DFT results

monoclinic lithium molybdate (Li<sub>2</sub>MoO<sub>4</sub>) in #15 / DFT (r2SCAN) / compression modulus: 18 GPa
wurtzite InN in P63mc, at 1.5 GPa / DFT-PBEsol / compression modulus: 142 GPa [measured: InN (wurtzite, P63mc) at ambient pressure: bulk modulus 139 GPa (X-ray)]
alpha-gallium nitride, under 3 GPa / DFT-PBEsol / compression modulus: 203 GPa [measured: GaN (P63mc) at ambient pressure: bulk modulus 210 GPa (isotropic average of measured elastic constants)]
NbW8Cr in P4/mmm / DFT (r2SCAN) / compression modulus: 297 GPa
orthorhombic B1 Os1 Ta1 in #51 / DFT-PBE / compression modulus: 313 GPa
Li3Nb2S4Cl in R-3m / DFT (r2SCAN) / compression modulus: 76 GPa
trigonal B10 In2 Nb2 Ti5 in #156 / DFT-PBE / compression modulus: 193 GPa
rock-salt silver chloride, input structure in space group P21/m / DFT-PBEsol / compression modulus: 57 GPa [measured: bulk modulus 44.2 GPa (single crystal, 298 K, from single-crystal elastic constants)]
fcc Ir in Fm-3m, at 12 GPa / PET-OMAD-S (machine-learned potential) / compression modulus: 418 GPa [measured: Ir (fcc, Fm-3m) at ambient pressure: bulk modulus 373 GPa (298 K, from elastic constants)]
rhombohedral Al2 B6 Ta1 in #166 / DFT-PBEsol / compression modulus: 229 GPa
HfMoC in P3m1 / DFT (r2SCAN) / compression modulus: 222 GPa
hexagonal Cu3 Ni3 Sn2 in #187 / DFT (r2SCAN) / compression modulus: 156 GPa
rhombohedral ordered Sc<sub>0.5</sub>In<sub>0.5</sub>N in #166 / DFT-PBEsol / compression modulus: 197 GPa
rock-salt tin telluride in #225 / DFT-PBEsol / compression modulus: 48 GPa [measured: bulk modulus 43.5 GPa (cubic, 300 K)]
rhombohedral B10 Ti3 V2 Zn4 in #160 / DFT-PBE / compression modulus: 168 GPa
rhombohedral C5 Ta1 W4 in #166, non-spin-polarized / DFT (r2SCAN) / compression modulus: 385 GPa
VZn3 in Pm-3m / PET-OMAD-S (machine-learned potential) / compression modulus: 132 GPa
CsCl-type RuTi / PW91 / compression modulus: 217 GPa
cubic N1 O1 Pa1 in #216 / r²SCAN+rVV10 / compression modulus: 255 GPa
zinc-blende GaSb in F-43m / DFT-PBEsol / compression modulus: 50 GPa [measured: bulk modulus 57 GPa]
Nb4CP3 in P63/mmc / DFT (r2SCAN) / compression modulus: 211 GPa
NaCl-type lanthanum antimonide / DFT-PBEsol / compression modulus: 57 GPa [measured: bulk modulus 71.5 GPa (powder, high-pressure X-ray diffraction)]
WHfSi in I4mm / DFT-PBEsol / compression modulus: 189 GPa
wurtzite boron nitride / DFT-PBE / compression modulus: 371 GPa [measured: bulk modulus 375 GPa (synchrotron powder diffraction in a diamond anvil cell to 66 GPa)]